{"formula": "LiTl2FeCl6", "sg": "R-3m, #166", "xc": "r2SCAN+U+rVV10", "calculated density [g cm⁻³]": 4.82, "energy relative to competing phases [meV/atom]": -10}
{"formula": "bcc elemental lithium", "case": "-0.75% (111) biaxial strain", "experimental value": "unstrained Li (Im-3m): plasma energy = 6.4 eV (Drude fit to optical data)", "xc": "GGA-PBEsol", "density of states N(E) averaged over approximately E_F ± 0.2 eV [states/eV per atom]": 0.480, "Fermi velocity averaged over the Fermi surface [10⁵ m/s]": 8.363, "direction-averaged Drude plasma frequency [eV]": 6.742, "ω_p (basal plane) [eV]": 6.756, "ω_p ∥ c [eV]": 6.712, "product of resistivity and electron mean free path, averaged over directions [10⁻¹⁶ Ω m²]": 9.353}
{"formula": "YRu2P2", "sg": "I4/mmm, #139", "xc": "r²SCAN", "bulk resistivity at room temperature [μΩ·cm]": 21}
{"formula": "NbOBr3 (niobium oxide tribromide)", "sg": "P-421m, #113", "xc": "r2SCAN+D4", "calculated density [g cm⁻³]": 4.32, "energy relative to competing phases [meV/atom]": -17}
{"formula": "Ga4As3N", "sg": "P-43m, #215", "xc": "PET-OMAD-S (machine-learned potential)", "longitudinal acoustic velocity (polycrystalline average) [km s⁻¹]": 5.076, "transverse elastic wave velocity in the polycrystal [km s⁻¹]": 2.869, "Debye temperature Θ_D from the average sound velocity [K]": 353.5}
{"formula": "Pd (palladium)", "sg": "Fm-3m, #225", "case": "under 4 GPa", "experimental value": "Pd (Fm-3m) at ambient pressure: resistivity = 11 μΩ cm (bulk)", "xc": "r²SCAN", "bulk resistivity at room temperature [μΩ·cm]": 9}
{"formula": "ordered GeS1.5Se0.5", "case": "2D form", "xc": "r²SCAN", "theoretical E_g [eV]": 0.5}
{"formula": "Pt4Sn6Sb3Te3", "sg": "R3", "xc": "r²SCAN", "average volume per atom [Å³ per atom]": 27}
{"formula": "ErBiO3", "sg": "R3c, #161", "xc": "r²SCAN", "remark": "without LO-TO splitting", "top zone-centre optical mode [1/cm]": 631}
{"formula": "CdCl2 (cadmium dichloride)", "sg": "R-3m, #166", "case": "2D form, number of layers: 1", "xc": "PET-OMat-S+D3(BJ) (machine-learned potential)", "cleavage energy [J/m^2]": 0.2}
{"formula": "La2CuSi3", "sg": "P-6m2, #187", "xc": "PBEsol with the coupling to phonons", "electronic heat capacity coefficient γ_el [mJ/(mol K²)]": 10.98}
{"formula": "(110)-oriented Sc3AlH surface", "sg": "Pm-3m, #221", "xc": "r2SCAN+rVV10", "E_surf [J/m^2]": 1.6}
{"formula": "RhTeCl", "sg": "C2/m", "xc": "r2SCAN+rVV10", "lowest Γ-point optical vibrational wavenumber [1/cm]": 84, "ω_max(Γ) with LO–TO splitting [1/cm]": 258}
{"formula": "NbMnAs", "sg": "Pnma, #62", "case": "transition: Néel", "xc": "PBE force theorem", "Curie–Weiss temperature from the magnetic force theorem [K]": 224, "magnon bandwidth W (force theorem) [meV]": 196, "spin-wave velocity (magnetic force theorem) [km s⁻¹]": 31.6}
{"formula": "hcp hafnium metal", "case": "under 3 GPa", "xc": "GGA-PBEsol", "ΔV/V [%]": -2.468}
{"formula": "delta-titanium(II) hydride", "xc": "GGA-PBEsol", "square-wire resistivity ρ (w = 8 nm, T = 300 K) [μΩ·cm]": 81.5, "weight resistivity due to phonon scattering (T = 300 K) [μΩ cm g/cm³]": 268.4}